DFT results

* Y8CAs3Se3 [R-3m]: r2SCAN+rVV10 imaginary part of the interband dielectric function at 3 eV 6.7, imaginary part of the interband dielectric function at 5 eV 7.0
* YFe₂AsN [#63]: r2SCAN meta-GGA magnetization M 0.0 μB per atom
* Ag₆Au₂In [#71]: DFT (PBEsol) average volume per atom 17 A^3/atom
* C₃H₁₄FGe₂InN₂O₇ [#2]: r2SCAN+rVV10 density of states effective mass of holes 13 m_e, VB effective density of states at room temperature 1.2e+21 per cm³, energy spacing of the two uppermost valence bands 0.02 eV
* Ca₃SnTe₄ [#139]: r2SCAN+rVV10 elastic shear modulus 26 GPa, E-modulus 65 GPa
* ordered BaMg₂In₀.₅Ga₁.₅ [#115]: r2SCAN meta-GGA position of the reflectivity dip 690 nm, reflectivity at the bottom of the spectral dip 43 %
* Ba₃In₂As₄ [#12]: r2SCAN+rVV10 root-mean-square displacement of barium atoms along a at 298 K 0.127 Å, rms vibrational amplitude of Ba in the b direction at 298 K 0.118 Å, root mean square atomic displacement (Ba, ∥ c, 298 K) 0.145 Å, root-mean-square displacement of indium atoms along a at 298 K 0.122 Å, rms vibrational amplitude of In in the b direction at 298 K 0.109 Å
* Cr₃Ni₃Pd [#139]: r2SCAN meta-GGA mass per unit volume 8.43 g/cm^3, ΔE vs. competing phases 37 meV/atom, cohesive energy of the solid 4.08 eV per atom, N(E_F) 0.95 per eV per atom
* RbScZnCl₆ [#149]: r2SCAN meta-GGA enthalpy of formation -2.1 eV per atom
* C₂₄H₃₂N₂O₄ [#2]: r2SCAN+rVV10 density-of-states mass of conduction electrons 11 m_e, electron effective density of states (Nc) at room temperature 9.1e+20 per cm³, energy separation to the next conduction band 0.03 eV, hole effective mass m_h* 7.1 m_e, density of states effective mass of holes 7.8 m_e, VB effective density of states at room temperature 5.5e+20 per cm³
* C₁₆H₁₂ClFO₂S [#2]: r2SCAN+rVV10 CBM effective mass 8.60 m_e
* β-WP₂: r2SCAN meta-GGA average interband ε₂ between 800 and 2500 nm 10
* LaPd₆Au₆ [#71]: r2SCAN meta-GGA average interband ε₂ between 800 and 2500 nm 39
* MgScCuP₂ [#156]: r2SCAN meta-GGA electronic DOS in a window of about ±0.2 eV centered on the Fermi energy 0.057 states/eV per atom
* (2 0 1) Sc₄AsTe₃ surface [#65]: r2SCAN meta-GGA non-dissociative NH₃ adsorption energy with the r2SCAN functional -1.03 eV
* W3In [P4/mmm]: DFT (PBEsol) (remark: doubtful) average band velocity magnitude at E_F 4.239 10⁵ m/s
* monoclinic AgSCN: r2SCAN meta-GGA average volume per atom 18 A^3/atom; vs experimental value: volume 17.71 Å³/atom (diffraction)
* (112̄0) ZnInPS surface [#160], 12.0 Å slab: HISS calculated bandgap 2.7 eV
* MgCuInSn [P3m1]: r2SCAN+SOC average volume per atom 22 A^3/atom
* Ca5YPd6 [Cmmm]: r2SCAN meta-GGA number of 4d electrons per yttrium atom in filled states 2.0, occupied Y 4d band center relative to the Fermi level -2.45 eV, number of 4d electrons per palladium atom in filled states 9.6, occupied Pd 4d band center relative to the Fermi level -2.86 eV
* alpha-quartz GeO₂ [#152], P on the Ge site complexed with Si on the Ge site: r2SCAN meta-GGA (remark: P_Ge–Si_Ge(-1) has rearranged away from the named sites; the host may rearrange around P_Ge–Si_Ge(-1)) (+/−) CTL above the VBM 4.33 eV
* delafossite PdCrO₂: r2SCAN meta-GGA mass per unit volume 7.08 g/cm^3, ΔE vs. competing phases -24 meV/atom, cohesive energy of the solid 5.01 eV per atom, N(E_F) 0.13 per eV per atom
* La₂FeCo₂ [#71]: r2SCAN meta-GGA d_NN(Fe–Co) 2.38 Å, d_NN(La–Co) 3.03 Å
* monoclinic TaSb₂ (101̄)/cubic NiAl (110) stack: r2SCAN+rVV10 ideal work of separation 1.44 J m⁻², d_min (film–substrate) 2.45 Å, contact potential V_c 0.00325 eV
* Cs5Au4Cl [Immm]: r2SCAN meta-GGA d_NN(Cs–Cl) 3.51 Å, d_NN(Cs–Au) 3.61 Å
* ZnS₀.₈₉₁Se₀.₁₀₉ [#216], random-alloy phase: r2SCAN meta-GGA average volume per atom 20 A^3/atom
* MnFeCoNi [#160]: r2SCAN meta-GGA magnetization M 2.0 μB per atom; vs experimental value: MnFeCoNi (fcc, Fm-3m): saturation moment per atom 0.19 μB (as-cast, not at 0 K)
* UGeTe [#139]: r2SCAN meta-GGA average volume per atom 26 A^3/atom; vs experimental value: volume 24.73 Å³/atom (diffraction)
* Hf₄TaC₅ [#166]: r2SCAN meta-GGA bare intraband plasma frequency ħω_p 4.54 eV, minimum unscreened ħω_p over polarizations 4.23 eV, lowest plasmon energy 21.97 eV, percentage of solar radiation absorbed by an opaque slab 53 %, visible light transmission (VLT) through a 10 nm film 34 %, width of the photon-energy range with hyperbolic dispersion 0.00 eV
* Cu8Ga2Al [C2/m]: r2SCAN meta-GGA phonon cut-off frequency ν_max 305 1/cm, arithmetic mean of the phonon frequencies 168 1/cm, Debye temperature from the first moment of the phonon density of states 321 K, widest gap in the phonon density of states 40 1/cm, vibrational energy at 0 K 31.2 meV/atom, specific heat at constant volume at 298 K 0.383 J g⁻¹ K⁻¹
* ordered Hf₀.₅Ti₁.₅N [#12]: r2SCAN meta-GGA EFG tensor eigenvalue V_zz for Hf 3.58 ×10²¹ V/m², Hf quadrupolar asymmetry parameter η_Q 0.68, magnitude of C_Q(Hf) 292 MHz, highest pure quadrupole resonance frequency of hafnium 59.4 MHz
* Li₄CoPoO₆ [#5]: r2SCAN+U shifted to the HSE06 gap calculated onset–gap separation (E_onset − E_gap) 0.50 eV, direct absorption onset at α = 10 μm⁻¹ 2.68 eV, direct optical absorption coefficient α at λ = 589 nm 0.070 per μm, ideal solar cell efficiency for a 0.5 μm thick absorber with direct absorption only 12.1 %